## orthorhombic Ra₂HgBi₂ [No. 72]
r2SCAN+rVV10 results
mean atomic volume: 42.1 Å³ per atom

## Li2Mg2HgCd5 [Amm2]
DFT-r2SCAN results
mean atomic volume: 19.8 Å³ per atom

## rhombohedral NiMnRh₂O₆ [No. 146]
r2SCAN+U results
mean atomic volume: 10.1 Å³ per atom

## cubic LiLa₂Ir [No. 225]
DFT-PBE results
mean atomic volume: 24.5 Å³ per atom

## trigonal YGaN₂ [No. 156]
DFT-PBE results
mean atomic volume: 15.1 Å³ per atom

## 3R-CaSi2 [R-3m]
AM05 results
mean atomic volume: 21.9 Å³ per atom
observed: CaSi2 (P-3m1): volume 22.25 Å³/atom (diffraction)

## orthorhombic ScCl₃ [No. 71]
DFT-r2SCAN results
mean atomic volume: 26.1 Å³ per atom
observed: ScCl3 (R-3): volume 26.11 Å³/atom (293 K, diffraction)

## tetragonal CeTh₃O₈ [No. 139]
DFT-r2SCAN results
mean atomic volume: 14.3 Å³ per atom

## NpRu2Zn [R-3m]
DFT-PBE results
mean atomic volume: 17.1 Å³ per atom

## trigonal K₂PtC₂ [No. 164]
DFT-PBEsol results
mean atomic volume: 23.4 Å³ per atom

## rhombohedral InGaN₂ [No. 160], +3.6% strain applied along the [0001] axis
DFT-PBEsol results
mean atomic volume: 13.7 Å³ per atom

## cubic LaPb₃ [No. 221], at a pressure of 8 GPa
DFT-PBEsol results
mean atomic volume: 26.0 Å³ per atom
observed: LaPb3 (Pm-3m) at ambient pressure: volume 29.52 Å³/atom (diffraction)

## monoclinic As₃POS₅ [No. 11]
r2SCAN+D4 results
mean atomic volume: 24.1 Å³ per atom

## bcc In
DFT (LDA) results
mean atomic volume: 24.7 Å³ per atom
observed: In (I4/mmm): volume 26.02 Å³/atom (diffraction)

## hexagonal CaPd₃Be₂ [No. 191]
DFT-PBEsol results
mean atomic volume: 14.7 Å³ per atom

## Be3ZnTe4 [P-43m]
PET-OMAD-S (machine-learned potential) results
mean atomic volume: 23.6 Å³ per atom

## tetragonal GeSi₃ [No. 115]
DFT (LDA) results
mean atomic volume: 20.5 Å³ per atom

## trigonal CdHgZnSe₃ [No. 156]
Stillinger-Weber (force field) results
mean atomic volume: 26.0 Å³ per atom

## orthorhombic SrMgF₄ [No. 36], -2% isotropic strain within the (001) plane
DFT-PBE results
mean atomic volume: 13.6 Å³ per atom
observed: unstrained SrMgF4 (P21): volume 13.31 Å³/atom (298 K, diffraction)

## triclinic VReO₆ [No. 1]
DFT-r2SCAN results
mean atomic volume: 12.4 Å³ per atom

## hexagonal Ti [No. 191], at a pressure of 8 GPa
MEAM (force field) results
mean atomic volume: 16.6 Å³ per atom
observed: Ti (P63/mmc) at ambient pressure: volume 17.64 Å³/atom (diffraction)

## monoclinic La₁₁Co₅Zn₃ [No. 8]
DFT-r2SCAN results
mean atomic volume: 26.2 Å³ per atom

## monoclinic LiCa₂SiN₃ [No. 15]
DFT-r2SCAN results
mean atomic volume: 12.5 Å³ per atom

## orthorhombic Co₂IrPd₂ [No. 71]
DFT-r2SCAN results
mean atomic volume: 13.5 Å³ per atom